Simulation summary

1. lead palladium telluride PbPd₄Te₃ [No. 44]: r2SCAN, for the best-conducting or the mean polarisation lowest plasmon energy (best-conducting or mean polarization) 15.82 eV
2. osmium iridium boride OsIrB₂ [No. 187]: r²SCAN ρ_calc 15.99 g/cm3, energy above the lowest-energy combination of other phases 31 meV/atom, E_coh per atom 7.14 eV per atom, density of states at the Fermi level 0.31 per eV per atom
3. intermetallic Na₂SrZn [No. 99]: anisotropic Eliashberg theory in PBEsol superconducting critical temperature Tc (anisotropic Migdal–Eliashberg) 0.0 K
4. CsCl-type LaCd [No. 221], no spin: r²SCAN ρ_calc 6.87 g/cm3, E_coh per atom 2.87 eV per atom, density of states at the Fermi level 1.339 per eV per atom
5. lithium germanide LiGe [No. 123]: r²SCAN V/N 15.5 Å^3/atom; vs experimental value: LiGe (I41/a): volume = 17.23 Å³/atom (293 K, diffraction)
6. cesium manganese bromide Cs₃MnBr₅ [No. 140]: r2SCAN+rVV10 (remark: the magnetic order is undecided) largest atomic magnetic moment 4.32 μB, magnetization 0.00 T, magnetic energy difference ΔE = E_other − EFM (lowest-energy other order) 0.0 meV per magnetic atom
7. Fe4Pd [R-3m]: r²SCAN ρ_calc 8.63 g/cm3, E_coh per atom 4.56 eV per atom, density of states at the Fermi level 0.609 per eV per atom
8. intermetallic Ca₆NiZn₃ [No. 71]: r²SCAN ρ_calc 2.99 g/cm3, energy above the lowest-energy combination of other phases 30 meV/atom, E_coh per atom 2.30 eV per atom, density of states at the Fermi level 0.72 per eV per atom
9. intermetallic LiAg₇ [No. 225]: AM05 formation energy from the elements -0.06 eV per atom
10. K2MgZrO4 [C2/m]: r²SCAN formation energy from the elements -2.72 eV per atom
11. lead cadmium fluoride PbCd₂F₆ [No. 162], (11-20) facet: HSE06, with the vacuum from r2SCAN+rVV10 E_vac − E_VBM (HSE06) 7.61 eV, surface EA (HSE06) 2.78 eV
12. hexagonal H₂CdO₂, -1.6% biaxial strain in the (0001) plane: r2SCAN0 theoretical electronic band gap 4.43 eV; vs experimental value: H2CdO2 (P-3m1): band gap = 4.45 eV (nanostructure, 40 nm, optical absorption)
13. NaMgBO₃ [No. 198]: r²SCAN ε(0) 5.8
14. zinc-blende cadmium telluride: HSE06@PBE theoretical direct band gap 1.258 eV; vs experimental value: band gap = 1.5 eV (sphalerite, at Γ)
15. phosphonitrilic chloride (PNCl₂) [No. 40]: rev-vdW-DF2 theoretical electronic band gap 3.76 eV
16. europium iridium boride EuIr₂B₂ [No. 70]: GGA-PBE shear elastic modulus 62 GPa, Young's modulus 167 GPa
17. zinc-blende Si₀.₅Ge₀.₅: GGA-PBEsol V/N 21.5 Å^3/atom
18. zirconium(IV) nitride (Zr₃N₄) [No. 173]: GGA-PBE ρ_calc 5.13 g/cm3, energy above the lowest-energy combination of other phases 106 meV/atom, E_coh per atom 7.10 eV per atom; vs experimental value: Zr3N4 (cubic (c-Zr3N4), I-43d): density = 7.15 g/cm³
19. intermetallic Mn₂Ni₄InSn [No. 123]: r²SCAN formation energy from the elements -0.23 eV per atom
20. tungsten ruthenium boride WRuB₄ [No. 187]: r²SCAN theoretical electronic band gap 0.00 eV
21. BeCN₂ [No. 7]: r2SCAN+rVV10 ρ_calc 2.31 g/cm3, energy above the lowest-energy combination of other phases -87 meV/atom, E_coh per atom 5.92 eV per atom
22. rhenium monocarbide (ReC) [No. 187]: GGA-PBE spin polarization P of the electric current (P < 0 for minority spin) 0.0 %
23. ordered Sn₀.₂₅Ge₀.₇₅Se₀.₅Te₀.₅ [No. 1], neutral fluorine interstitial, 32-atom cell, from the pure elements: GGA-PBEsol (remark: doubtful) E_f -2.03 eV
24. zinc-blende ZnS, -1.5% uniaxial strain along [111]: GGA-PBEsol unit-cell edge length a 5.339 Å, ρ_calc 4.253 g/cm3, nearest-neighbor distance averaged over all atoms 2.305 Å, shortest center-to-vertex distance in the Zn coordination polyhedron 2.305 Å, maximum first-shell bond length around zinc 2.314 Å; vs experimental value: unstrained ZnS (cubic, F-43m): a = 5.41 Å (300 K); unstrained ZnS (β, F-43m): density = 4.09 g/cm³ (300 K)
25. Li2Hg2In [P4/mbm]: r²SCAN ρ_calc 8.80 g/cm3, E_coh per atom 1.61 eV per atom, density of states at the Fermi level 0.317 per eV per atom
26. Cs2Mn4SnSb2 [I4/mmm]: r2SCAN+rVV10 ρ_calc 5.38 g/cm3, energy above the lowest-energy combination of other phases 59 meV/atom, E_coh per atom 3.04 eV per atom
27. nickel beryllium arsenide Ni₂BeAs [No. 59]: GGA-PBE ρ_calc 7.53 g/cm3, energy above the lowest-energy combination of other phases 203 meV/atom, E_coh per atom 4.22 eV per atom, density of states at the Fermi level 0.47 per eV per atom
28. Ba₂LaSbO₆ [No. 148]: GGA-PBEsol (remark: without LO-TO splitting) ω_max(Γ) 707 cm^-1
29. rubidium metaarsenite (RbAsO₂) [No. 82], temperature: 300: r²SCAN largest eigenvalue of κ_lat (r2SCAN, phonon BTE, T = 300 K) 0.63 W m-1 K-1, lowest directional κL at 300 K (r2SCAN, phonon BTE) 0.62 W m-1 K-1, κL,max/κL,min at 300 K (r2SCAN, BTE) 1.01, mean κ_lat at 300 K with no phonon–isotope scattering (r2SCAN phonon BTE) 0.63 W m-1 K-1
30. rubidium vanadium technetium oxide RbVTcO₅ [No. 15]: r2SCAN+U ρ_calc 4.60 g/cm3, energy above the lowest-energy combination of other phases 55 meV/atom
31. WO₂(TeO₃) [No. 5]: HSE theoretical smallest direct gap 4.39 eV
32. InAlO3 [Cc], (010) surface, 12.1 Å film: RPBE theoretical direct band gap 2.253 eV